Calculated properties

DFT-r2SCAN gives CaCu4In (F-43m) (under 4 GPa) a lattice parameter along the a axis of 7.106 angstrom, a mass per unit volume of 7.572 g cm⁻³, an average nearest-neighbor distance of 2.648 angstrom, a shortest bond length from In to its first coordination sphere of 2.945 angstrom, a distance from In to its farthest first-shell neighbor of 3.077 angstrom and a volume strain ε_V of -3.717 %. r2SCAN+rVV10 predicts that PbSnS2 (Pmc21) has an a-axis lattice thermal conductivity at 300 K (r2SCAN, phonon BTE) of 2.28 W m⁻¹ K⁻¹, a lattice thermal cond. κ_latt ∥ b (T = 300 K, r2SCAN, Boltzmann eq.) of 1.49 W m⁻¹ K⁻¹, a c-axis phonon thermal conductivity κ_ph at T = 300 K (Boltzmann transport equation, r²SCAN meta-GGA) of 1.03 W m⁻¹ K⁻¹, a phonon MFP at 50% of cumulative κ_L at 300 K from the Boltzmann transport equation with r2SCAN of 10.3 nm, a r2SCAN-BTE orientationally averaged lattice thermal conductivity at 300 K in the isotopically pure limit of 1.61 W m⁻¹ K⁻¹ and a 4ph scattering rate Γ_4ph normalised by the total rate for heat-carrying modes at 300 K (BTE with r2SCAN force constants) of 9.7 %. Measurements on PbSnS2 (alloy, Pnma) find a thermal conductivity of 0.4 W/(m K) (95% dense, 295 K, laser flash). Measurements on PbSnS2 (alloy, Pnma) find a thermal conductivity of 1.16 W/(m K) (in the basal plane, 295 K). DFT-r2SCAN gives Mg5Au6 (Immm) an Au 5d electron count per atom (filled states) of 9.8 and a mean energy of the filled gold 5d states measured from the Fermi level of -4.85 eV. DFT-r2SCAN gives ilmenite CdSnO3 (R-3) a mass per unit volume of 7.070 g cm⁻³, an average nearest-neighbor distance of 2.092 angstrom, a lattice parameter along the a axis of 5.490 angstrom, a lattice parameter c of 15.07 angstrom and a mean bond length between the Cd site and its 6 nearest neighbours of 2.353 angstrom. When CdSnO3 (R-3) is measured, a = 5.453, c = 14.96 Å. When CdSnO3 (perovskite type, Pnma) is measured, the density is 7.615 g/cm³ (X-ray cell volume).